DFT results

1. CuO14S2Sm2Te2 (No. 2): r2SCAN+U volume 13.8 Å³ per atom [experimental value: volume 13.80 Å³/atom (298 K, diffraction)]
2. InPS4 (No. 82), substitutional As impurity at the S site: r2SCAN with HSE06 band edges emission width at 300 K (hole capture at charge -1) 0.37 eV
3. a-Ta0.57Al0.22Hf0.21O2.175: r2SCAN with HSE06's shift (remark: a learned potential made the glass) calculated Tauc gap 4.68 eV, refractive index at 633 nm 2.048
4. CuKNd2S4 (No. 63), temperature: 300 K: r2SCAN meta-GGA frequency below which heat is carried in 100 nm grains (50%) 51 cm-1, frequency below which heat is carried in 100 nm grains (90%) 126 cm-1
5. B2Fe5Ni3Y2 (No. 183): r2SCAN+SOC orbital moments (spins along c, Ni) 0.024 μB, orbital moments (spins along a, Ni) 0.023 μB
6. ordered W0.5Mo0.5O2 (No. 65): PBEsol+DMFT largest lasting moment of a d shell in the paramagnet 0.235 μB, largest instantaneous moment of a d shell 1.688 μB, mass enhancement of the quasiparticles 1.185
7. Cu2InMnS4 (No. 121): r2SCAN meta-GGA rms displacement along one axis at 298 K (Cu) 0.122 Å, rms displacement along one axis at 298 K (Mn) 0.108 Å, rms displacement along one axis at 298 K (In) 0.109 Å, rms displacement along one axis at 298 K (S) 0.103 Å
8. Ge2Mn3 (No. 166): DFT (PBEsol) volume 13.0 Å³ per atom
9. CaMg3N4Si (No. 88), Si-on-Mg antisite defect, 16f site at (0.03, 0.09, 0.56): r2SCAN with HSE06 band edges (remark: further charges may be stable) zero phonon line (hole capture at charge +1) 3.20 eV, relaxation energy (hole capture at charge +1) 0.96 eV, mean phonon energy (hole capture at charge +1) 59 meV, lower bound on the Huang Rhys factor (hole capture at charge +1) 16.1, classical barrier to nonradiative capture (hole capture at charge +1) 1.32 eV, emission peak if radiative (hole capture at charge +1) 2.24 eV
10. B6Ba3H2O13 (No. 7): r2SCAN meta-GGA highest phonon frequency 3437 cm-1, highest longitudinal phonon frequency at gamma 3437 cm-1, mean phonon frequency 662 cm-1, Debye temperature of the mean phonon frequency 1269 K, widest phonon gap 1599 cm-1, zero point energy 123.0 meV/atom
11. Ba3O6RhY (No. 167): r2SCAN meta-GGA r2SCAN gap without the coupling 2.52 eV
12. TlGdCu2F8 (I422): r2SCAN meta-GGA electron density of states mass 5.9 m_e, effective density of conduction states at 300 K 3.6e+20 per cm³, distance to the next conduction band of its spin 0.03 eV, distance to the conduction bottom of the other spin 3.07 eV, hole mass 8.5 m_e, hole density of states mass 18 m_e
13. BaPr2S5Zn (No. 140): r2SCAN meta-GGA (remark: 4f levels left out) gap slope with pressure -27.7 meV/GPa, calculated gap slope with log volume 1.82 eV, calculated least direct gap slope with log volume 1.82 eV, hydrostatic bulk modulus 65.8 GPa
14. BaO10Sc2Si3 (No. 11), substitutional N impurity at the O site, Wyckoff position 4f (0.46, 0.14, 0.17): r2SCAN with HSE06 band edges (remark: further charges may be stable) zero phonon line (electron capture at charge 0) 4.34 eV, relaxation energy (electron capture at charge 0) 1.33 eV, mean phonon energy (electron capture at charge 0) 84 meV, lower bound on the Huang Rhys factor (electron capture at charge 0) 15.8, emission peak if radiative (electron capture at charge 0) 3.01 eV
15. AlGe2Ru3Sc3 (No. 189): r2SCAN meta-GGA interband ε2 (0.5 eV) 4.7, interband ε2 (0.75 eV) 7.9, interband ε2 (1 eV) 26, interband ε2 (1.25 eV) 26, interband ε2 (1.5 eV) 24, interband ε2 (2 eV) 19
16. (C4H6O2N2)(C2H2O4)·2H2O (P-1): r2SCAN+rVV10 bulk over shear modulus 2.60, longitudinal sound speed 4.35 km/s, transverse sound speed 2.19 km/s, mean sound speed 2.46 km/s, Debye temperature 358 K, minimum lattice thermal conductivity 1.2 W/(m K)
17. Pd3Sr3Zn2 (No. 63): r2SCAN meta-GGA plasma frequency 3.28 eV, rms Fermi velocity 4.93 ×10⁵ m/s, resistivity times mean free path 24.4 ×10⁻¹⁶ Ω m², lowest plasma frequency 2.53 eV, highest plasma frequency 3.82 eV, resistivity times mean free path along best axis 19.0 ×10⁻¹⁶ Ω m²
18. P21/c La2Si2O7(001)/P-3m1 La2O3(0001) interface: r2SCAN+rVV10 work of separation 1.22 J/m², shortest distance across 2.17 Å, interface dipole 0.47 eV
19. Zn2NBr (Pna21), (100) surface, 12.4 Å film: HSE06 hybrid DFT surface electron affinity 3.57 eV
20. TiV2Se4 (C2/m), at 600 K: r2SCAN meta-GGA frequency below which heat is carried in 100 nm grains (50%) 69 cm-1, frequency below which heat is carried in 100 nm grains (90%) 146 cm-1
21. (10-11)-oriented ErNaSe2 surface (No. 166), a half layer of Na termination above Se, from the bulk band edges: HSE06 hybrid DFT (remark: 4f levels left out) surface ionization energy 5.47 eV
22. HgHfF6 (R-3): r2SCAN shifted to the HSE06 gap refractive index at long wavelengths 1.53, electronic permittivity 2.34, refractive index at 589 nm 1.54, birefringence at long wavelengths 0.017, birefringence at 589 nm 0.019, Abbe number 62
23. (211)-oriented Ba2CaO6Re surface (No. 2), O termination above O and Ba2CaReO2: r2SCAN meta-GGA moment within spheres of topmost atoms (Re) 0.24 μB
24. BaPTe3 (No. 14), neutral vacancy on the P sublattice, P-rich conditions: r2SCAN+rVV10 formation energy 1.39 eV
25. CuGaGeHf (No. 129): r2SCAN meta-GGA field gradient Vzz (Hf) 1.29 ×10²¹ V/m², field gradient's asymmetry (Hf) 0.00, quadrupole coupling size (Hf) 105 MHz, highest NQR line (Hf) 22.5 MHz, field gradient Vzz (Cu) 0.16 ×10²¹ V/m², field gradient's asymmetry (Cu) 0.00
26. (100)-oriented GeLi2SrTe4 surface (No. 121): r2SCAN+rVV10 (remark: about 1.1 eV less on a face of like energy) surface semilocal electron affinity 5.32 eV, surface semilocal ionisation energy 5.51 eV
27. Fe3Ta2Zr (No. 123), collinear AFM, moments changing sign from one (100) plane to the next: r2SCAN+SOC net magnetic moment 0.00 μB per atom
28. C3N4Nb4Ta3 (No. 156), substitutional S impurity at the N site (site 3 of 4), 25% S doping: MS-B86bl density of states within about 0.4 eV of the Fermi level 0.391 states/eV per atom
29. N2OZr2 (No. 1): r2SCAN meta-GGA elastic constant (C45) 7.4 GPa, elastic constant (C46) -0.2 GPa, elastic constant (C56) 0.3 GPa
30. FeCo2Ge (P4/mmm), -0.8% biaxial strain in the (001) plane: DFT (PBEsol) calculated band gap 0.00 eV
31. alpha-dirubidium oxalate: r2SCAN meta-GGA electron Frohlich coupling 12.3, mean longitudinal polar phonon 28 meV
32. AgCu4Sn (No. 216): DFT (PBEsol) lowest optical phonon at the zone centre (negative if imaginary) 66.06 cm⁻¹